First-principles data

KBaPS4 (space group Pnma) by r2SCAN+rVV10 => single-crystal elastic constant C11 23.0 GPa, single-crystal elastic constant C12 6.1 GPa, single-crystal elastic constant C13 22.5 GPa, single-crystal elastic constant C22 58.2 GPa, single-crystal elastic constant C23 13.4 GPa, single-crystal elastic constant C33 38.0 GPa
CaScAlSiO6 (space group No. 5), at 600 K by r2SCAN => lattice thermal conductivity κL of an individual 100 nm crystallite along the a axis 2.5 W/mK, κL ∥ b (within one 100 nm grain) 2.5 W/mK, intragrain lattice thermal conductivity along c for a grain size of 100 nm 3.8 W/mK
RbIn4I5 (space group No. 87) by r2SCAN+rVV10 shifted to the HSE06 gap => calculated blueshift of the absorption onset from the bandgap 0.02 eV, direct absorption onset at α = 10 μm⁻¹ 2.86 eV, linear absorption coefficient (direct transitions, 589 nm) 0.00 per μm, ideal solar conversion efficiency of a 0.5 micron thick PV cell without phonon-assisted absorption 18.6 %
Sr4Mn3O8Cl2 (space group No. 139), at 600 K by r2SCAN+U+rVV10 => median heat-carrier speed in the least thermally conductive direction 1.9 km/s, median relaxation time τ of the heat carriers in the most thermally resistive direction 4.8 ps
Ta2Mn (space group I4/mmm), (001) surface, 14.5 Å film by r2SCAN => work function Φ 4.39 eV
Pd5AgAs (space group No. 123) by r2SCAN => volume-specific absorption cross-section σ_abs/V of a small sphere in H₂O (400–700 nm) 17 μm²/μm³, volume-specific absorption cross-section σ_abs/V of a small sphere in H₂O (700–1350 nm) 5.3 μm²/μm³
In3GaPAs3 (space group P3m1), (11-20) surface, 8.4 Å film by r2SCAN+D4 => surface energy σ 0.62 J m-2
MnRh2Ir (space group No. 123) by r2SCAN => interband ε2 averaged over 800–2500 nm 83
Ni4ZnGa (space group No. 12) by r2SCAN => real part of the relative permittivity at 633 nm -7.0, imaginary part of the relative permittivity at 633 nm 14
Cu2AuPS4 (space group No. 121) by r2SCAN => avg. Bader vol. (Cu) 13.3 Å³, avg. Bader vol. (Au) 23.3 Å³, avg. Bader vol. (P) 11.5 Å³, avg. Bader vol. (S) 21.2 Å³
SrPaUS6 (space group No. 163) by HSE06 => calculated E_gap 2.43 eV
Sc9ZrIn2 (space group No. 123) by r2SCAN => Vzz(Zr) 2.74 ×10²¹ V/m², (Vxx − Vyy)/Vzz at the Zr site 0.00, Zr quadrupolar coupling magnitude 11.6 MHz, frequency of the uppermost Zr NQR line 3.49 MHz, Vzz(In) 4.13 ×10²¹ V/m², (Vxx − Vyy)/Vzz at the In site 0.00
SrRuO3 (space group C2/m), at 600 K by r2SCAN => κL,a 3.2 W/mK, lattice thermal conductivity along the b axis 8.5 W/mK, lattice thermal conductivity along [001] 3.7 W/mK
AgBiSCl2 (space group No. 63), vacant S site (Va(S)) by DD-RSH-CAM (remark: further charges may be stable) => (2+/+) double donor level above the valence band 1.68 eV, (2+/+) double donor level below the conduction band 0.83 eV, (+/0) donor level above the valence band 1.78 eV, donor ionization energy (+/0) 0.74 eV, (0/2-) transition level above the valence band 1.78 eV, (0/2-) transition level below the conduction band 0.74 eV
Ba4TiN4 (space group No. 2), O at the N position (O(N)), site 2i at 0.46 0.18 0.13 by r2SCAN with HSE06 band edges (remark: further charges may be stable) => FWHM at 300 K of the luminescence from hole capture by a centre of charge 0 0.36 eV
BaAgAuSiTe4 (space group No. 5) by HSE06 with spin–orbit coupling => undoped thermopower at 300 K with ∇T along the direction of best electrical conduction 441 μV/K, undoped thermopower at 600 K with ∇T along the direction of best electrical conduction 245 μV/K, undoped thermopower at 900 K with ∇T along the direction of best electrical conduction 181 μV/K, 300 K undoped thermopower along the axis of second-highest σ -83 μV/K, 600 K undoped thermopower along the axis of second-highest σ -67 μV/K, 900 K undoped thermopower along the axis of second-highest σ -53 μV/K
NbVO4 (space group No. 88) by r2SCAN with spin–orbit coupling => Nb orbital moment for magnetization along the c axis -0.002 μB, V orbital moment for magnetization along the c axis -0.028 μB, niobium orbital moment m_orb for S ∥ a -0.002 μB, vanadium orbital moment m_orb for S ∥ a -0.033 μB
crystalline AlCr electrode on ZrO2, interfacial oxygen 2 nm⁻² by r2SCAN with HSE06 band edges (remark: a learned potential made the glass; doubtful) => p-type Schottky barrier height 4.05 eV
beta-Si3N4 (space group P63/m), Au on Si's site by HSE06 => (2-/3-) triple acceptor level above the valence band 3.37 eV, (2-/3-) triple acceptor level below the conduction band 2.40 eV
SrAsF5 (space group No. 57) by r2SCAN => n(As 4s) per atom summed over filled states 1.6, normalized first moment of the occupied As 4s projected density of states about the VBM -6.58 eV, n(As 4p) per atom summed over filled states 1.3, normalized first moment of the occupied As 4p projected density of states about the VBM -4.34 eV, n(F 2p) per atom summed over filled states 5.6, normalized first moment of the occupied F 2p projected density of states about the VBM -3.26 eV
antiperovskite Ca3SnO (space group No. 221) by r2SCAN => average volume per atom 22.4 Å³ per atom; vs experiment: volume = 22.59 Å³/atom (diffraction)
Mn0.75Zr0.25Pt3 (space group No. 221), randomly substituted solid solution by r2SCAN => formation enthalpy -0.67 eV/atom
LiGaSe2 (space group No. 115) by MGGAC => me* 0.23 m0
InGeCrF6 (space group No. 143), -1.5% uniaxial strain along [11-20] by r2SCAN+rVV10 (remark: doubtful; without LO-TO splitting) => highest Γ-point phonon frequency 579 cm-1